DFT results

Nb3W5 (Pm) by PBEsol+DMFT → electronic specific-heat coefficient γ 15.544 mJ/(mol K²)
Cr3N (P6322) by PBEsol+DMFT → electronic specific-heat coefficient γ 12.584 mJ/(mol K²)
HoNaSe2 (R-3m) by r²SCAN+rVV10 → lattice vibrational entropy at 50 K 18.0 J/(mol K), lattice vibrational entropy at 100 K 56.8 J/(mol K), lattice vibrational entropy at 200 K 115.2 J/(mol K), lattice vibrational entropy at 298 K 152.8 J/(mol K), lattice vibrational entropy at 600 K 221.2 J/(mol K), lattice vibrational entropy at 1000 K 271.6 J/(mol K)
AgZn2GaTe4 (I-42m) by r²SCAN+rVV10 → lattice vibrational entropy at 50 K 61.6 J/(mol K), lattice vibrational entropy at 100 K 145.6 J/(mol K), lattice vibrational entropy at 200 K 264.0 J/(mol K), lattice vibrational entropy at 298 K 339.2 J/(mol K), lattice vibrational entropy at 600 K 476.0 J/(mol K), lattice vibrational entropy at 1000 K 577.6 J/(mol K)
CuPS3 (C2/m) by r²SCAN+rVV10 → E_above_hull 58 meV atom⁻¹, cohesive energy (E_coh) 3.63 eV/atom, D(E_F) 0.34 per eV per atom, unrenormalised electronic heat capacity coefficient 4.05 mJ/(mol K²), mass per unit volume 3.35 g/cm³
Co3SrB2 (P6/mmm) by r2SCAN → E_above_hull 188 meV atom⁻¹, cohesive energy (E_coh) 4.78 eV/atom, D(E_F) 0.33 per eV per atom, unrenormalised electronic heat capacity coefficient 4.62 mJ/(mol K²), mass per unit volume 7.12 g/cm³
HfP2S6 (R3) by r²SCAN+rVV10 → C_v(50 K) 45.0 J/(mol K), C_v(100 K) 100.8 J/(mol K), C_v(200 K) 161.1 J/(mol K), C_v(298 K) 189.0 J/(mol K), C_v(600 K) 214.2 J/(mol K), C_v(1000 K) 220.5 J/(mol K)
MnAlCrO4 (Imma) by r²SCAN+U → C_v(50 K) 8.4 J/(mol K), C_v(100 K) 34.3 J/(mol K), C_v(200 K) 89.6 J/(mol K), C_v(298 K) 123.9 J/(mol K), C_v(600 K) 158.9 J/(mol K), C_v(1000 K) 168.7 J/(mol K)
Np5Ge4 (P63/mcm) by r2SCAN → E_above_hull 71 meV atom⁻¹, cohesive energy (E_coh) 4.75 eV/atom, D(E_F) 1.20 per eV per atom, unrenormalised electronic heat capacity coefficient 25.47 mJ/(mol K²), mass per unit volume 11.63 g/cm³, ΔE_f with SOC -0.563 eV/atom
Pd6CaSb (P4/mmm) by r2SCAN → E_above_hull 35 meV atom⁻¹, cohesive energy (E_coh) 4.12 eV/atom, D(E_F) 0.40 per eV per atom, unrenormalised electronic heat capacity coefficient 7.60 mJ/(mol K²), mass per unit volume 9.98 g/cm³, ΔE_f with SOC -0.461 eV/atom
AlTaY (P4/nmm) by r2SCAN → E_above_hull 88 meV atom⁻¹, cohesive energy (E_coh) 5.46 eV/atom, D(E_F) 0.49 per eV per atom, unrenormalised electronic heat capacity coefficient 3.45 mJ/(mol K²), mass per unit volume 7.26 g/cm³, ΔE_f with SOC -0.235 eV/atom
ZnSr2Si3 (Fmmm) by r2SCAN → E_above_hull 0.0 meV atom⁻¹, cohesive energy (E_coh) 3.68 eV/atom, D(E_F) 0.39 per eV per atom, unrenormalised electronic heat capacity coefficient 5.58 mJ/(mol K²), mass per unit volume 3.89 g/cm³
Zn2Pt2Y (I4/mmm) by r2SCAN → E_above_hull 18 meV atom⁻¹, cohesive energy (E_coh) 4.57 eV/atom, D(E_F) 0.40 per eV per atom, unrenormalised electronic heat capacity coefficient 4.75 mJ/(mol K²), mass per unit volume 11.22 g/cm³, ΔE_f with SOC -0.863 eV/atom
AlScLa2O6 (P21/c) by r2SCAN → C_v(50 K) 29 J/(mol K), C_v(100 K) 78 J/(mol K), C_v(200 K) 155 J/(mol K), C_v(298 K) 194 J/(mol K), C_v(600 K) 233 J/(mol K), C_v(1000 K) 243 J/(mol K)
Al5Ir6Nb (Immm) by r2SCAN → E_above_hull 93 meV atom⁻¹, cohesive energy (E_coh) 6.50 eV/atom, D(E_F) 0.24 per eV per atom, unrenormalised electronic heat capacity coefficient 6.7 mJ/(mol K²), mass per unit volume 13.59 g/cm³, ΔE_f with SOC -0.878 eV/atom
Pt4NiCd (P4/mmm) by PBEsol+DMFT → electronic specific-heat coefficient γ 29.256 mJ/(mol K²)
VPu2Tl3S6 (C2/m) by r2SCAN → E_above_hull 43 meV atom⁻¹, cohesive energy (E_coh) 4.24 eV/atom, D(E_F) 0.12 per eV per atom, unrenormalised electronic heat capacity coefficient 3.5 mJ/(mol K²), mass per unit volume 7.40 g/cm³, ΔE_f with SOC -1.264 eV/atom
AgBa2S2I2 (I4/mmm) by r²SCAN+rVV10 → E_above_hull 0.0 meV atom⁻¹, cohesive energy (E_coh) 4.06 eV/atom, D(E_F) 0.11 per eV per atom, unrenormalised electronic heat capacity coefficient 1.82 mJ/(mol K²), mass per unit volume 5.27 g/cm³, ΔE_f with SOC -1.673 eV/atom
Zr7N8 (P-1) by r2SCAN → E_above_hull 3 meV atom⁻¹, cohesive energy (E_coh) 7.09 eV/atom, D(E_F) 0.23 per eV per atom, unrenormalised electronic heat capacity coefficient 8.1 mJ/(mol K²), mass per unit volume 6.57 g/cm³
Ga4Rh4Ca3 (I-43m) by r2SCAN → E_above_hull 31 meV atom⁻¹, cohesive energy (E_coh) 4.32 eV/atom, D(E_F) 0.30 per eV per atom, unrenormalised electronic heat capacity coefficient 7.8 mJ/(mol K²), mass per unit volume 6.15 g/cm³
MoVP2 (Pmc21) by r2SCAN → E_above_hull 59 meV atom⁻¹, cohesive energy (E_coh) 5.03 eV/atom, D(E_F) 0.46 per eV per atom, unrenormalised electronic heat capacity coefficient 4.32 mJ/(mol K²), mass per unit volume 6.17 g/cm³
Ni2O(PO4) (I41/amd) by r²SCAN+U → E_above_hull 33 meV atom⁻¹, D(E_F) 0.21 per eV per atom, unrenormalised electronic heat capacity coefficient 3.84 mJ/(mol K²), mass per unit volume 4.54 g/cm³
a-FeCoTa (atomic ratio Fe:Co:Ta = 51:34:15) by r2SCAN (remark: a learned potential made the glass; some cells are partly ordered) → phonon contribution to the entropy at 300 K 3.75 k_B per atom, zero point energy E_ZP 34.7 meV atom⁻¹
La2RuPd3Ge4 (P-4m2) by r2SCAN → E_above_hull 19 meV atom⁻¹, cohesive energy (E_coh) 5.03 eV/atom, D(E_F) 0.41 per eV per atom, unrenormalised electronic heat capacity coefficient 9.8 mJ/(mol K²), mass per unit volume 8.57 g/cm³
IrPa2S6 (P21/c) by r2SCAN → E_above_hull 0.0 meV atom⁻¹, cohesive energy (E_coh) 5.65 eV/atom, D(E_F) 0.28 per eV per atom, unrenormalised electronic heat capacity coefficient 5.94 mJ/(mol K²), mass per unit volume 7.67 g/cm³, ΔE_f with SOC -1.483 eV/atom
IrNiCrW (Pmmm) by r2SCAN → E_above_hull 101 meV atom⁻¹, cohesive energy (E_coh) 5.89 eV/atom, D(E_F) 0.45 per eV per atom, unrenormalised electronic heat capacity coefficient 4.24 mJ/(mol K²), mass per unit volume 15.42 g/cm³, ΔE_f with SOC -0.080 eV/atom
SnGeSi2O8 (P2/m) by PBEsol → lowest Γ-point phonon frequency excluding acoustic modes (imaginary reported as negative) 151.8 1/cm, average high-frequency dielectric constant 4.003, mean coefficient of linear thermal expansion at T = 300 K 4.489 ppm/°C, average Grüneisen parameter at 300 K 1.132, isobaric heat capacity at 300 K 198.4 J/(mol K), S at 298.15 K 155.4 J/(mol K)
Sn2InAu2Si3 (P-3m1) by PET-MAD, harmonic, on a structure that the potential relaxed and DFT didn't → MLIP ratio of the top to the bottom of the first phonon gap (1 if gapless) 1, zero-point energy from a machine-learned potential 33.0 meV atom⁻¹, vibrational contribution to the entropy at T = 298 K (ML potential) 304.8 J/(mol K)
WCu4O5 (Cm) by PET-MAD, harmonic, at constant volume, on a structure that the potential relaxed and DFT didn't → lattice specific heat C_v at 298 K (harmonic phonons, ML potential) 196 J/(mol K)
Na4OBr2 (I4/mmm) by r2SCAN → C_v(50 K) 66.5 J/(mol K), C_v(100 K) 114.1 J/(mol K), C_v(200 K) 150.5 J/(mol K), C_v(298 K) 162.4 J/(mol K), C_v(600 K) 171.5 J/(mol K), C_v(1000 K) 173.6 J/(mol K)
PtRu (P4/mmm), +4.5% shear strain between [100] and [001] by PBEsol+DMFT → electronic specific-heat coefficient γ 7.728 mJ/(mol K²)
α-Sn by PET-OMAD-S (machine-learned potential) → isobaric heat capacity at 300 K 24.21 J/(mol K), S at 298.15 K 45.16 J/(mol K); vs expt.: heat capacity = 25.8 J/(mol K) (grey, 298 K), standard entropy = 44.1 J/(mol K) (298.15 K, evaluated compilation)